Q: What does DFT-PBEsol give for Mg₂HfO₄ in #12?
A: The lowest optical phonon at the zone centre (negative if imaginary) is 141.3 cm⁻¹, the mean linear thermal expansion coefficient at 300 K is 7.141 10⁻⁶/K, the mean Grüneisen parameter at 300 K is 1.214, the heat capacity at constant pressure at 300 K is 131.81 J/(mol K) and the entropy at 298.15 K is 123.76 J/(mol K).

Q: What does DFT-PBEsol give for HfZrO₄ (hafnium zirconate) in #11?
A: The lowest optical phonon at the zone centre (negative if imaginary) is 88.43 cm⁻¹, the mean linear thermal expansion coefficient at 300 K is 6.730 10⁻⁶/K, the mean Grüneisen parameter at 300 K is 1.268, the heat capacity at constant pressure at 300 K is 112.86 J/(mol K) and the entropy at 298.15 K is 107.22 J/(mol K).

Task: estimate the DFT-r2SCAN result for C54 RuAl₂.
Answer: lowest optical phonon at the zone centre (negative if imaginary) 133.9 cm⁻¹, mean linear thermal expansion coefficient at 300 K 7.650 10⁻⁶/K, mean Grüneisen parameter at 300 K 1.647, heat capacity at constant pressure at 300 K 64.68 J/(mol K) and entropy at 298.15 K 64.14 J/(mol K)
When it is measured, the heat capacity is 62.01 J/(mol K) (orthorhombic TiSi2 type, ceramic, 300 K, laser flash).

Q: What does DFT-PBEsol give for AgBiSCl₂ in #63?
A: The lowest optical phonon at the zone centre (negative if imaginary) is 29.22 cm⁻¹, the mean linear thermal expansion coefficient at 300 K is 20.84 10⁻⁶/K, the mean Grüneisen parameter at 300 K is 1.605, the heat capacity at constant pressure at 300 K is 122.30 J/(mol K) and the entropy at 298.15 K is 207.90 J/(mol K).